MS-PBEl run on Zr2AlSi2 [Immm] finished: cell volume per atom = 17.2 Å^3/atom
HISS run on scandium hafnium nitride ScHf₄N₄ [I4/m] finished: cell volume per atom = 12.8 Å^3/atom
LDA run on copper cobalt iridium sulfide Cu₂CoIrS₄ [Pm] finished: cell volume per atom = 16.3 Å^3/atom
HSE06 run on Ta3NbMo2 [P4/mmm] finished: cell volume per atom = 17.0 Å^3/atom
PBEsol run on Mo-Ir-Cu compound Mo₆IrCu [P4/mmm] finished: cell volume per atom = 14.6 Å^3/atom
PBEsol run on Ti₄SnSiC₂ [P6̄m2], +1% strain applied along the [112̄0] axis finished: cell volume per atom = 13.6 Å^3/atom
optB88-vdW run on La-Ir compound LaIr [P6₃/mmc] finished: cell volume per atom = 26.0 Å^3/atom
AM05 run on Au-Ga compound Au₂Ga [Fm3̄m] finished: cell volume per atom = 18.3 Å^3/atom [experiment: Au2Ga (Cmc21): volume 16.81 Å³/atom (diffraction)]
r²SCAN+U run on Cu₃Co(PO₄)₄ [Pm] finished: cell volume per atom = 12.3 Å^3/atom
HSE06 run on Mo-Co-Al compound MoCo₄Al₅ [P4/mmm] finished: cell volume per atom = 11.8 Å^3/atom
r²SCAN run on Sr-Zn-Al compound Sr₅Zn₄Al [P4/mmm] finished: cell volume per atom = 29.6 Å^3/atom
r²SCAN run on V-Ni-Ru-Ga compound VNiRuGa [F4̄3m] finished: cell volume per atom = 12.8 Å^3/atom
r²SCAN run on Ca2Ir6B [Fm-3m] finished: cell volume per atom = 15.1 Å^3/atom
OFR2 run on copper zinc chloride Cu₂ZnCl₄ [P4̄2m] finished: cell volume per atom = 20.6 Å^3/atom
r²SCAN+rVV10 run on barium phosphide BaP [C2/m] finished: cell volume per atom = 30.5 Å^3/atom
r²SCAN+rVV10 run on indium tin antimonide InSn₄Sb₇ [P3m1] finished: cell volume per atom = 34.5 Å^3/atom
r²SCAN+U run on silver cobalt fluoride AgCoF₅ [C2/c] finished: cell volume per atom = 13.7 Å^3/atom [experiment: volume 13.41 Å³/atom (293 K, diffraction)]
r²SCAN+rVV10 run on Cs₆Ho₂₁S₃₄Cl [C2/m] finished: cell volume per atom = 26.9 Å^3/atom [experiment: volume 27.30 Å³/atom (293 K, diffraction)]
r²SCAN run on ordered CsGe₀.₅Si₀.₅ [I4̄c2] finished: cell volume per atom = 38.4 Å^3/atom
r²SCAN run on Y₂CN₂O₂ [P6₃/mmc], +0.75% strain applied along the [0001] axis finished: cell volume per atom = 14.0 Å^3/atom
MS-B86bl run on iridium oxide IrO₂ [P4₂/mnm], -3% strain applied along the [001] axis finished: cell volume per atom = 10.7 Å^3/atom [experiment: unstrained IrO2 (P42/mnm): volume 10.68 Å³/atom (diffraction)]
PBEsol run on silver indium selenide AgInSe₂ [Fdd2] finished: cell volume per atom = 27.3 Å^3/atom [experiment: AgInSe2 (I-42d): volume 27.00 Å³/atom (diffraction)]
HSE06 run on yttrium gallium scandium nitride Y₄GaScN₆ [C2/m] finished: cell volume per atom = 13.3 Å^3/atom
r²SCAN+rVV10 run on C16H12Br2N4Zn [P-1] finished: cell volume per atom = 11.4 Å^3/atom